Calculated properties

| Formula | Space group | System | Theory | Remark | Result | measured |
|---|---|---|---|---|---|---|
| RbBiCr4O14 | P21/c | Bi on Rb's site, in equilibrium with the phases into which the crystal would decompose | r2SCAN with HSE06 band edges | further charges may be stable | formation energy with Fermi level in mid gap 0.41 eV | - |
| Ca2LaGeS4Cl3 | Cmc21 | - | r2SCAN meta-GGA | - | mean electron mass 0.81 m_e | - |
| ZrIrCu | Cmcm | - | optB88-vdW | - | lowest optical phonon at the zone centre (negative if imaginary) 91.71 cm⁻¹ | - |
| Rb2SrThS4 | P2/m | Nb-for-Th substitution (NbTh), in the growth environment that most promotes this defect | r2SCAN+rVV10 with HSE06 band edges | further charges may be stable | formation energy with Fermi level at valence band top (charge +1) -0.03 eV; formation energy with Fermi level at valence band top (charge 0) 1.54 eV; formation energy with Fermi level at valence band top (charge -1) 4.11 eV; formation energy with Fermi level at valence band top (charge -2) 7.33 eV | - |
| RbLuMgSe3 | Cmcm | - | r2SCAN+rVV10 | - | energy above hull 38 meV/atom; cohesive energy 4.32 eV/atom; density 5.08 g/cm³ | - |
| Ba2PtBi3 | Fmmm | - | r2SCAN+rVV10 | - | electrons per atom (filled shells, Ba 5p) 6.0; band centre from the Fermi level (filled shells, Ba 5p) -13.87 eV; electrons per atom (filled shells, Pt 5d) 9.3; band centre from the Fermi level (filled shells, Pt 5d) -2.72 eV; electrons per atom (filled shells, Bi 6s) 1.8; band centre from the Fermi level (filled shells, Bi 6s) -10.82 eV | - |
| Sc6CoBi2 | P-62m | - | r2SCAN meta-GGA | - | unscreened plasma energy of free electrons 1.90 eV; least unscreened plasma energy over polarisations 1.45 eV; lowest plasmon 14.19 eV; sunlight absorbed by an opaque piece 52 %; daylight through a 10 nm film 32 %; width of hyperbolic range 0.00 eV | - |
| quadruple perovskite CaCu3Mn4O12 | - | (310) face, outermost layer O, subsurface 2 Mn (out of Cu2Mn2) and O and, on the other side, outermost layer 2 Cu (out of Cu2Mn2), subsurface 3 O | r2SCAN meta-GGA | - | mean surface energy 1.55 J/m²; mean tensile surface stress averaged over directions 1.0 N/m | - |
| NaMgF3 | Pnma | - | r2SCAN+D3 | - | elastic constant C33 131 GPa; elastic constant C44 42.4 GPa; elastic constant C66 49.9 GPa | - |
| LaNbO3(TeO3) | P-1 | mobile holes (h⁺) | HSE06 + SOC | The holes are so heavy that they may hop rather than move in bands, which the calculation assumes | Seebeck coefficient at 300 K (doping 1e+18 per cm³) 692 μV/K; Seebeck coefficient at 300 K (doping 1e+19 per cm³) 493 μV/K; Seebeck coefficient at 300 K (doping 1e+20 per cm³) 294 μV/K; Seebeck coefficient at 300 K (doping 1e+21 per cm³) 82 μV/K | - |
| Sc4SnSiC2 | P-6m2 | - | r2SCAN meta-GGA | - | bulk modulus 105 GPa | - |
| Ca6IrAg5 | C2/m | Pt-for-Ag substitution (PtAg) (next to 8 Ca), 1/15 substitution | DFT (PBEsol) | - | substitution energy -1.11 eV | - |
| Fe5AlS8 | P3m1 | - | r2SCAN meta-GGA | - | volume 19.8 Å³/atom | - |
| Sc3AgN | Imma | - | r2SCAN meta-GGA | - | states at the Fermi level 0.84 per eV per atom | - |
| a-Ti0.81Ta0.19Ox | - | - | r2SCAN with HSE06's shift | a learned potential made the glass | calculated Tauc gap 3.995 eV; refractive index at 633 nm 2.403 | - |
| Ta5Nb4Au2 | P-1 | - | r2SCAN meta-GGA | - | states at Fermi level with spin-orbit coupling 0.88 per eV per atom | - |
| LaPdSn2 | Cmcm | (001) face, slab thickness = 4.6 Å | HSE06 hybrid DFT | - | calculated band gap 0.00 eV | - |
| VAlB4 | P6/mmm | - | r2SCAN meta-GGA | - | shear modulus 183 GPa; Young's modulus 431 GPa | - |
| In2Te5(I) | - | - | r2SCAN+rVV10 | - | volume 35.1 Å³/atom | In2Te5 (C2/c): volume = 35.19 Å³/atom (diffraction) |
| CaNiPd | Imma | - | r2SCAN meta-GGA | - | shear modulus 43.6 GPa; Young's modulus 115 GPa; Poisson ratio 0.31; density 6.73 g/cm³; hydrostatic bulk modulus 103 GPa; universal anisotropy index 0.23 | - |
| Ca2Au3Bi | P6/mmm | Zr substituting for Ca (next to 12 Au and 2 Ca), 1 in 12 | HISS | doubtful | density of states within about 0.4 eV of the Fermi level 0.271 states/eV per atom | - |
| Ca2MgRh3As4 | P-4m2 | - | r2SCAN meta-GGA | - | volume 18.8 Å³/atom | - |
| Rb2NaInP2 | Ibam | - | r2SCAN+rVV10 | - | energy above hull 0.0 meV/atom; cohesive energy 2.67 eV/atom; density 3.58 g/cm³ | - |
| Ti2Mn3Al | P63/mmc | - | r2SCAN meta-GGA | - | largest spin moment within a sphere 2.86 μB | - |